Simulation summary

Formula	Symmetry	Functional	Result	experiment
Ni2Sn	P63/mmc	r²SCAN, harmonic, at constant volume	harmonic heat capacity at 298 K by r2SCAN 71.1 J/(mol K)	-
Co2FeAl	P4/mmm	DFT-r2SCAN	constant-volume heat capacity at 50 K 8.0 J/(mol K); constant-volume heat capacity at 100 K 38.8 J/(mol K); constant-volume heat capacity at 200 K 75.6 J/(mol K); constant-volume heat capacity at 298 K 87.6 J/(mol K); constant-volume heat capacity at 600 K 96.4 J/(mol K); constant-volume heat capacity at 1000 K 98.4 J/(mol K)	-
Co2Cu2Ag3Al	P4mm	PBEsol+DMFT	electronic heat capacity coefficient 87.76 mJ/(mol K²)	-
CoSi	Pnma	PBEsol+DMFT	electronic heat capacity coefficient 4.600 mJ/(mol K²)	CoSi (P213): Sommerfeld coefficient 1 mJ/(mol K²) (at a low temperature, from the heat capacity, on a single crystal)
WFe4Al	F-43m	DFT-r2SCAN	energy above the convex hull 171 meV/atom; E_coh per atom 5.00 eV atom⁻¹; DOS at EF 0.61 per eV per atom; bare electronic specific heat coefficient γ 8.64 mJ/(mol K²); volumetric mass density 9.51 g/cm3; formation energy with SOC 0.045 eV atom⁻¹	-
Pt3AgAu2	P-3m1	DFT-r2SCAN	energy above the convex hull 27 meV/atom; E_coh per atom 4.47 eV atom⁻¹; DOS at EF 0.43 per eV per atom; bare electronic specific heat coefficient γ 6.12 mJ/(mol K²); volumetric mass density 18.56 g/cm3; formation energy with SOC -0.009 eV atom⁻¹	-
MgMnGa4Se8	C2	r²SCAN+rVV10	constant-volume heat capacity at 50 K 115 J/(mol K); constant-volume heat capacity at 100 K 221 J/(mol K); constant-volume heat capacity at 200 K 304 J/(mol K); constant-volume heat capacity at 298 K 328 J/(mol K); constant-volume heat capacity at 600 K 343 J/(mol K); constant-volume heat capacity at 1000 K 347 J/(mol K)	-
B1 yttrium monophosphide (YP)	-	DFT (LDA)	orientation-averaged linear thermal expansion coefficient αL(300 K) 8.498 10⁻⁶/K; macroscopic Grüneisen parameter at 300 K 1.407; CP(T = 300 K) 45.72 J/(mol K); entropy at 298.15 K 53.72 J/(mol K)	-